Simulation summary

r2SCAN predicts that zinc-blende ZnS has a theoretical Eg^dir of 2.714 eV. In the lab, ZnS (F-43m) shows a band gap of 3.7 eV (295 K, optical transmission).
B3LYP gives stishovite (SiO2) (space group P42/mnm, tetragonal) (+2% uniaxial strain along [100], other dimensions held) a theoretical Eg^dir of 7.676 eV. Experiment gives unstrained SiO2 (P42/mnm) an optical gap of 8.75 eV (single crystal, 290 K, optical absorption threshold).
PBEsol predicts that NaMgAs (space group P4/nmm, tetragonal) has a theoretical Eg^dir of 0.999 eV.
MS2 gives Mo2SSe2Te (space group P3m1) a theoretical Eg^dir of 0.756 eV.
GW (G0W0@LDA) gives 3C-SiC (space group F-43m, cubic) a theoretical Eg^dir of 5.679 eV. In the lab, SiC (F-43m) shows a smallest direct gap of 6.0 eV (cubic, 300 K).
LDA predicts that BeZnS2 (space group R3m) (+3% biaxial strain in the (0001) plane) has a theoretical Eg^dir of 2.993 eV.
GW (G0W0@PBEsol) predicts that fluorite CaF2 has a theoretical Eg^dir of 10.95 eV. Experimentally, it has a smallest direct gap of 11.7 eV (fluorite, single crystal, Γ15-Γ1 interband transition, above exciton peak, reflection spectra).
LDA gives ordered W0.5Mo0.5S1.5Te0.5 (space group P3m1, trigonal) (+2.25% shear strain between [1-100] and [0001]) a theoretical Eg^dir of 1.250 eV.
LDA predicts that In2GaAlP4 (space group R3m) (on the lattice of In2GaAlAs4) has a theoretical Eg^dir of 0.343 eV.
HSE06 predicts that ordered W0.5Mo0.5Se1.5Te0.5 (space group C2/m, monoclinic) has a theoretical Eg^dir of 1.549 eV.
HSE06@PBE predicts that NaI (space group Fm-3m) (at 2 GPa) has a theoretical Eg^dir of 4.972 eV. In experiments on NaI (Fm-3m) at ambient pressure, the band gap is 5.9 eV.
SCAN predicts that beta-Mg3As2 (space group P-3m1) has a theoretical Eg^dir of 1.583 eV. When Mg3As2 (cubic, Ia-3) is measured, the band gap is 2.6 eV.
HSE06 predicts that KAlSi (space group F-43m, cubic) has a theoretical Eg^dir of 0.703 eV.
GW (G0W0@LDA) gives rock-salt LiCl (+3.6% biaxial strain in the (001) plane) a theoretical Eg^dir of 8.851 eV. In experiments on unstrained LiCl (NaCl structure, Fm-3m), the band gap is 9.5 eV (approximate value).
PBEsol+D3(BJ) gives ordered RbCaAs0.5Sb0.5 (space group P4mm, tetragonal) (+0.5% biaxial strain in the (001) plane) a theoretical Eg^dir of 1.661 eV.
HSEsol predicts that LaYO3 (space group P-6m2) has a theoretical Eg^dir of 3.451 eV.
HSE06@PBE predicts that a sheet of In4Se3S (space group Pm) (1 layer) has a theoretical Eg^dir of 2.446 eV.
r2SCAN0 gives w-InN a theoretical Eg^dir of 1.654 eV. In experiments on it, the band gap is 0.7 eV (wurtzite, 298 K, approximate).
PBEsol predicts that KAs4O6I (space group P6/mmm, hexagonal) has a theoretical Eg^dir of 2.916 eV.
HSE06@PBE gives KSrIn3P4 (space group P-43m, cubic) a theoretical Eg^dir of 0.918 eV.
GFN1-xTB (tight binding) gives ZrSi5N8 (space group Pm) (on the lattice of GeSi5N8) a theoretical Eg^dir of 1.642 eV.
PBEsol predicts that InAl2PAs2 (space group P3m1, trigonal) (-0.75% uniaxial strain along [1-100]) has a theoretical Eg^dir of 0.873 eV.
HSE06 predicts that wurtzite BP (space group P63mc, hexagonal) (at 3 GPa) has a theoretical Eg^dir of 3.637 eV. Measurements on BP (F-43m) find a smallest direct gap of 4.25 eV (film, photo- and electroreflectance).
GLLB-SC predicts that CdZnSe2 (space group P-4m2) (-2% uniaxial strain along [001]) has a theoretical Eg^dir of 1.781 eV. Measurements on unstrained CdZnSe2 (alloy, F-43m) find a band gap of 2.1 eV (experimental value quoted from Adachi's 2009 compilation).